Computed values

1. cubic CsRbNaAlH$_6$ [F$\bar{4}$3m, No. 216], +0.5% (001) biaxial strain: PET-MAD-S 1.6 (machine-learned potential) V/N 15.2 A^3/atom
2. hexagonal RbBeP [P$\bar{6}$m2, No. 187], in the unit cell of RbBeAs: r²SCAN (remark: without LO-TO splitting) ω$_{max}$(Γ) 492 cm^-1
3. ZnPtO2 [P3m1]: r²SCAN theoretical density 9.80 g/cm3, signed distance to the hull of all other phases (positive above) 111 meV atom⁻¹, cohesive energy (E$_{coh}$) 4.18 eV per atom, electronic density of states at the Fermi level N(E$_F$) 0.17 per eV per atom
4. trigonal YAlTeO$_6$ [P$\bar{3}$1c, No. 163], substitutional chromium on the tellurium site (Cr$_{Te}$): r2SCAN with HSE06 band edges (remark: further charges may be stable) zero-phonon transition energy for hole capture by the q = -2 defect 3.21 eV, relaxation energy E$_{rel}$ (hole capture, initial charge -2) 0.89 eV, mean phonon energy of the q → q + 1 hole-capture transition with q = -2 78 meV, lower limit of the Huang-Rhys parameter for hole capture at q = -2 11.5, classical NMP hole-capture barrier (initial charge state -2) 1.51 eV, luminescence band maximum for radiative capture of a hole by the defect with charge -2 2.32 eV
5. orthorhombic ordered SnTe$_{0.5}$Se$_{0.5}$ [Pmc2$_1$, No. 26]: r2SCAN+rVV10 dE_g/dP -143 meV/GPa, computed bandgap volume deformation potential α$_V$ 3.85 eV, computed logarithmic volume derivative of the minimum direct bandgap 2.13 eV, incompressibility K 26.9 GPa
6. TmZn [Pm-3m]: BEEF-vdW V/N 22.0 A^3/atom [experiment: volume = 21.70 Å³/atom (diffraction)]
7. monoclinic V$_4$CN [P2$_1$/c, No. 14]: r²SCAN plasma frequency 3.90 eV, rms band velocity at the Fermi level 3.39 ×10⁵ m/s, interconnect figure of merit ρλ 11.6 ×10⁻¹⁶ Ω m², minimum plasma frequency 3.70 eV, maximum plasma frequency 4.21 eV, best-axis ρλ 10.1 ×10⁻¹⁶ Ω m²
8. tetragonal CaLa$_{14}$Al [P4/mmm, No. 123]: r²SCAN normalized volume derivative of the magnetic moment, (V/M)(dM/dV) 3.91, incompressibility K 22.7 GPa
9. rhombohedral Sc$_4$Pd$_2$CuIn [R$\bar{3}$m, No. 166]: r²SCAN V/N 18.8 A^3/atom
10. orthorhombic C$_{10}$H$_4$BrFO$_3$ [P2$_1$2$_1$2$_1$, No. 19]: r2SCAN+rVV10 closest C–H contact distance 1.08 Å, closest C–O contact distance 1.22 Å, closest C–F contact distance 1.33 Å, NN C–C separation 1.36 Å, closest C–Br contact distance 1.88 Å
11. orthorhombic WFe$_6$Al$_5$ [Cmmm, No. 65]: r2SCAN with spin–orbit coupling magnetocrystalline anisotropy constant 0.77 MJ/m³, MAE 0.12 meV per magnetic atom
12. monoclinic VCrC [P2$_1$/c, No. 14]: r²SCAN shear modulus 142 GPa, Young modulus 344 GPa, Poisson's ratio (μ) 0.21, theoretical density 6.09 g/cm3, incompressibility K 198 GPa, universal anisotropy 0.06
13. NaCu(SO4)F [C2/c]: r²SCAN energy above the ground-state hull 0.0 meV atom⁻¹, cohesive energy (E$_{coh}$) 4.21 eV per atom, theoretical density 3.59 g/cm3
14. Nb6WMo5 [Immm], (001) surface, 20.3 Å film: PET-MAD-S 1.6 (machine-learned potential) E$_{surf}$ 2.58 J m⁻²
15. tetragonal TaRh$_2$Al [P4/mmm, No. 123], in the unit cell of WRh$_2$Al: HSE06 computed VBM–CBM gap 0.00 eV
16. Ni5Pt2 [C2/m]: r2SCAN with spin–orbit coupling magnetocrystalline anisotropy constant 2.53 MJ/m³, MAE 0.27 meV per magnetic atom, μ₀H_a 9.8 T, dimensionless magnetic hardness (κ) 2.76, BH_max limit 83 kJ/m³, spin magnetization μ₀M 0.65 T
17. Y2CuGe2O8 [Cm]: r2SCAN+U Y 4d electron count per atom (filled states) 1.1, yttrium 4d band centre (filled states only, valence band top at zero) -3.07 eV, Cu 3d electron count per atom (filled states) 9.2, copper 3d band centre (filled states only, valence band top at zero) -3.16 eV, Ge 4s electron count per atom (filled states) 0.6, germanium 4s band centre (filled states only, valence band top at zero) -7.24 eV
18. hexagonal Zn$_2$Sn$_3$O$_8$ [P6$_3$mc, No. 186], Mössbauer signal from 119Sn nuclei: r²SCAN Sn IS vs. CaSnO$_3$ or SnO$_2$ 0.24 mm/s, Sn quadrupole splitting -0.84 mm/s, principal EFG component V$_{zz}$ at the Sn site 10.0 ×10²¹ V/m², EFG asymmetry parameter η at the Sn site 0.23
19. rhombohedral ordered BaPt$_3$As$_{0.5}$P$_{0.5}$ [R$\bar{3}$m, No. 166]: r²SCAN principal EFG component V$_{zz}$ at the Ba site -7.07 ×10²¹ V/m², EFG asymmetry parameter η at the Ba site 0.00, size of the Ba NMR quadrupolar coupling C$_Q$ 40.4 MHz, highest zero-field quadrupole resonance frequency of the Ba nuclei 20.2 MHz, principal EFG component V$_{zz}$ at the As site -1.35 ×10²¹ V/m², EFG asymmetry parameter η at the As site 0.00
20. monoclinic InVSbO$_6$ [C2/c, No. 15]: r2SCAN+U shifted to the HSE06 gap index of refraction at 589 nm for light polarized 15° from the c-axis 2.06, n(589 nm) at 16° from the a axis 2.27, n$_b$(589 nm) 2.30
21. tetragonal AgCuIn$_2$S$_4$ [I$\bar{4}$2m, No. 121]: r²SCAN centre of the most intense infrared absorption band 214 cm^-1, IR intensity of the most intense mode 660 km/mol, total integrated IR intensity 2085 km/mol, highest polar LO phonon frequency 325 cm^-1
22. TaRe3S5Te3 [P3m1]: rev-vdW-DF2 ΔE$_f$ -0.37 eV per atom
23. orthorhombic lanthanum orthoniobate (LaNbO$_4$) [Cmc2$_1$, No. 36]: r²SCAN Kurtz–Perry effective second-harmonic generation coefficient d$_{KP}$ 6.28 pm/V, maximum SHG coefficient d for parallel pump and harmonic polarizations 9.21 pm/V, Miller's rule coefficient Δ 0.098 pm/V
24. tetragonal CaMnCoSi$_2$ [I$\bar{4}$m2, No. 119]: r²SCAN μ_0M_s 0.36 T, Fermi-level spin polarization 7 %